Simulation summary

[r2SCAN+rVV10] ditantalum silicide (Ta2Si) (Pnma): bandwidth of hyperbolic dispersion = 0.00 eV, C*ab = 3, lightness index L* = 78, a* value = -1, b* = 3, minimum plasma energy over polarizations = 3.00 eV
[r2SCAN+rVV10 with HSE06 band edges] AgInSeS (Cc), indium monovacancy, in the growth that favours it most (remark: further charges may be stable): formation energy (charge -3, Fermi level at VBM) = 5.17 eV
[r2SCAN+rVV10] amorphous In0.31Sn0.27Ga0.23Zn0.19O1.54 (remark: a learned potential made the glass): harmonic specific heat at 100 K = 0.178 J g⁻¹ K⁻¹, harmonic specific heat at 150 K = 0.260 J g⁻¹ K⁻¹, harmonic specific heat at 200 K = 0.323 J g⁻¹ K⁻¹, harmonic specific heat at 250 K = 0.371 J g⁻¹ K⁻¹, harmonic specific heat at 300 K = 0.405 J g⁻¹ K⁻¹, harmonic specific heat at 400 K = 0.448 J g⁻¹ K⁻¹
[HSE06] SnGe2 (Imma), (110) surface, 6.0 Å film, hydrogen-capped: calculated direct band gap = 2.840 eV
[r²SCAN] W2BeB (Amm2): ε1 at 633 nm = -0.80, imaginary relative permittivity (2nk) at 633 nm = 16
[HSE06 + SOC] silver orthothioarsenite (Ag3AsS3) (R3c), n-type carriers: Seebeck coefficient S at T = 300 K and doping concentration 1e+18 cm⁻³ = -508 μV K⁻¹, Seebeck coefficient S at T = 300 K and doping concentration 1e+19 cm⁻³ = -313 μV K⁻¹, Seebeck coefficient S at T = 300 K and doping concentration 1e+20 cm⁻³ = -148 μV K⁻¹, Seebeck coefficient S at T = 300 K and doping concentration 1e+21 cm⁻³ = -48 μV K⁻¹
[r2SCAN+rVV10 shifted to the HSE06 gap] LiBiO2 (Ibam): refractive index na at 589 nm = 2.30, index of refraction for b-polarized light (589 nm) = 2.24, n (E ∥ c, λ = 589 nm) = 2.52
[r2SCAN+rVV10] TcH6F12 (R-3): total magnetic moment per atom = 0.05 μB/atom
[r²SCAN] AcGeIrO6 (P-31c): effective mass of conduction electrons within the a–b plane = 27 m_0
[HSE06] ordered GeSe0.5S0.5 (Pmc2_1), (010)-oriented surface, top layer Ge, then S, from the bulk band edges: surface IP = 4.90 eV [expt.: GeSe0.5S0.5 (alloy, Pnma): surface ionisation energy 5.6 eV (XPS)]
[r2SCAN+rVV10] C16H12N2O6Zn (P-1): energy above the convex hull = 225 meV per atom, cohesive energy = 5.20 eV atom⁻¹, calculated density = 1.74 g/cm^3
[r2SCAN+U] RbCrF5 (Pmc2_1): calculated density = 3.59 g/cm^3
[r²SCAN] Y3MgAl8 (R3m): electronic DOS at the Fermi energy = 0.61 per eV per atom
[r²SCAN] Cs2Te2S (Pnma), (011)-oriented surface: specific surface energy = 0.14 J/m2
[r²SCAN] K2LuIrO6 (Fm-3m): unscreened free-carrier plasma energy ħω_p = 1.63 eV, position of the lowest plasmon resonance = 0.56 eV, transparency window width above the plasmon energy = 0.00 eV, solar absorptance at zero transmittance = 65 %, luminous transmittance T_lum for a 10 nm thin film = 46 %, interband ε2 averaged over 800–2500 nm = 7.2
[r²SCAN] Ir3In2Sn2 (C2/m): ε2 at 3 eV excluding the intraband (Drude) term = 11, ε2 at 5 eV excluding the intraband (Drude) term = 9.7
[r2SCAN+rVV10 shifted to the HSE06 gap] Rb2PbHfTe4 (P2/m): long-wavelength refractive index = 2.97, electronic contribution to the dielectric constant = 8.84, n(589 nm) = 4.28, long-wavelength refractive-index anisotropy = 0.570, birefringence at 589 nm = 2.634, optical absorption edge at 1 μm⁻¹ (direct transitions only) = 1.27 eV
[B3LYP] RbCuZrSe3 (Cmcm): calculated minimum direct band gap = 1.52 eV [expt.: band gap 0.95 eV (diffuse reflectance)]
[LAK] AuAlTe2 (I-42d): ΔHf = -0.36 eV atom⁻¹
[PET-MAD-S 1.6+D3(BJ) (machine-learned potential)] Na2LiSb (P6_3/mmc): isotropic shear modulus μ (Hill approximation) = 20.03 GPa, VRH-averaged elastic modulus E = 47.11 GPa, stiffness matrix element C11 = 58.15 GPa, stiffness matrix element C12 = 9.83 GPa, stiffness matrix element C13 = 6.72 GPa, stiffness matrix element C33 = 55.57 GPa
[SCAN] HfZrTi2Nb4Ge4 (Amm2), at 16 GPa: density of states within about 0.4 eV of the Fermi energy = 0.458 states/eV per atom
[r²SCAN] MgAg2Sn (P4/mmm): shortest Ag–Ag bond length = 2.87 Å, nearest-neighbour bond length d(Mg–Ag) = 2.91 Å, nearest-neighbour bond length d(Ag–Sn) = 3.02 Å
[r²SCAN] yttrium oxytelluride (Y2O2Te) (Fddd): Bader volume averaged over Y sites = 13.7 Å^3, Bader volume averaged over O sites = 14.0 Å^3, Bader volume averaged over Te sites = 39.1 Å^3
[r2SCAN+rVV10] monolayer ZrSe2 on Ta2Se: rigid work of separation = 0.417 J/m2, interface distance d = 3.082 Å, work function Φ of the contact = 3.786 eV, vacuum level shift on adding the 2D layer = 1.333 eV